First-principles data

Compound  Space group  Case  experiment  Functional  Result
tetragonal FrNa₂AsS₄  #121  (100) biaxial strain, ε = +0.75%  -  DFT (r2SCAN)  lattice constant c 8.981 Å; density 3.326 g/cm³; mean distance to the nearest neighbour 2.516 Å; shortest distance from Na to its first shell of neighbours 2.845 Å; longest distance from Na to its first shell of neighbours 2.872 Å; strain normal to the (100) plane -0.566 %
HfO₂(101) (P4₂/nmc) covered by Hf(0001) (P6₃/mmc)  -  -  -  r2SCAN+rVV10  shortest distance across 2.06 Å; interface dipole 1.31 eV
monoclinic SrGa₂O₄ (strontium gallate)  #4  -  SrGa2O4 (P21/c): volume 14.42 Å³/atom (diffraction)  DFT (r2SCAN)  volume 14.5 Å³/atom
monoclinic TlHP₂O₇  #14  electrons  -  HSE06 with spin–orbit coupling  Seebeck coefficient at 600 K (doping 1e+18 per cm³) -506 μV/K; Seebeck coefficient at 600 K (doping 1e+19 per cm³) -310 μV/K; Seebeck coefficient at 600 K (doping 1e+20 per cm³) -134 μV/K
O'-form diphosphorus pentoxide  -  missing O atom (VO), crystallographic site 8d, x/a = 0.13, y/b = 0.0, z/c = 0.29  -  r2SCAN+rVV10 with HSE06 band edges  unpaired electrons (charge +2) 0.00; unpaired electrons (charge 0) 0.00; unpaired electrons (charge -1) 1; unpaired electrons (charge -2) 0.00
orthorhombic Zr₅C₄O  #71  -  -  DFT (r2SCAN)  bulk modulus 224 GPa
TaNi4Rh  F-43m  -  -  DFT (r2SCAN)  sizes of spin moments (with spin-orbit coupling, Ni) 0.40 μB; sizes of spin moments (with spin-orbit coupling, Rh) 0.42 μB; net spin moment (with spin-orbit coupling) 1.71 μB per formula unit
tetragonal LuSbO₄  #141  at the lattice parameters of LuVO₄  -  PET-MAD-S 1.6+D3(BJ) (machine-learned potential)  bulk modulus 218 GPa
trigonal TaZr₂Te₆  #164  -  -  rVV10  density of states within about 0.2 eV of the Fermi level 0.492 states/eV per atom
cubic AgBi₅Se₈  #216  -  -  r2SCAN+rVV10  vibrational free energy (50 K) 16 meV/atom; vibrational free energy (100 K) 7 meV/atom; vibrational free energy (200 K) -26 meV/atom; vibrational free energy (298 K) -70 meV/atom; vibrational free energy (600 K) -251 meV/atom; vibrational free energy (1000 K) -552 meV/atom
Ca3In2O6  Pmc21  -  -  DFT (r2SCAN)  electron Frohlich coupling 1.80; electron polaron binding 111 meV; electron polaron mass 0.52 m_e; mean longitudinal polar phonon 60 meV
tetragonal BaZrO₃ (barium zirconate)  #140  (001) plane strained biaxially by +3%, remaining dimensions unchanged  unstrained BaZrO3 (Pm-3m): electronic permittivity 4  DFT (PBEsol)  lowest optical phonon at the zone centre (negative if imaginary) -44.05 cm⁻¹; mean electronic relative permittivity 4.940; long-wavelength refractive index (mean over directions) 2.223; birefringence (extraordinary less ordinary index) 0.008